* Ba8RhPt2Zn (P2/m, no. 10): r2SCAN computed bandgap energy 0.00 eV
* Sc2FePd (P4/mmm, no. 123): HISS computed bandgap energy 0.00 eV
* SrZn2Sb2 (P-3m1, no. 164), +1.2% uniaxial strain parallel to [1-100]: PBEsol computed bandgap energy 0.00 eV; vs observed: unstrained SrZn2Sb2 (P-3m1): band gap = 0.27 eV (polycrystal, thermal gap from the Seebeck maximum)
* Sr8Ir4CoPt3 (R3m, no. 160): PBEsol computed bandgap energy 0.00 eV
* SmHfZr4GeNbO16 (P1, no. 1): an optimally tuned hybrid (remark: 4f levels left out) computed bandgap energy 5.57 eV
* OsHBr2Cl4 (C2/m, no. 12), biaxially strained by -1% in the (100) plane: r2SCAN+D3(BJ) computed bandgap energy 0.73 eV
* In2Al4As5Sb (P3m1, no. 156), under biaxial strain of +1% in the (0001) plane, other dimensions fixed: HSE06 computed bandgap energy 1.07 eV
* rocksalt InSb: HSE06 computed bandgap energy 0.00 eV; vs observed: InSb (ZnS type, F-43m): band gap = 0.17 eV (298 K)
* CaBi2F11 (Ibam): r2SCAN computed bandgap energy 0.00 eV
* Ca2BN2H (Pnma, no. 62): GW (G0W0 from r2SCAN) computed bandgap energy 5.27 eV
* C14H10AgN5O3S2 (P2/c, no. 13): HSE06 computed bandgap energy 2.86 eV
* MgZn3S4 (Pm): GW (G0W0 from r2SCAN) computed bandgap energy 4.01 eV; vs observed: Zn0.75Mg0.25S (alloy, P63mc): band gap = 3.95 eV (film, 300 K, optical transmission)
* HfTa2SiB2O12 (I4_1md, no. 109): HSE06 computed bandgap energy 5.11 eV
* ZnTe (C2/m, no. 12): HSE06+D3(BJ) computed bandgap energy 1.52 eV; vs observed: ZnTe (F-43m): band gap = 2.26 eV (bulk)
* CaI2 (P-3m1, no. 164): GW (G0W0 from r2SCAN) computed bandgap energy 6.10 eV; vs observed: band gap = 6.0 eV
* K2InBiBr6 (R3, no. 146): PBEsol computed bandgap energy 1.44 eV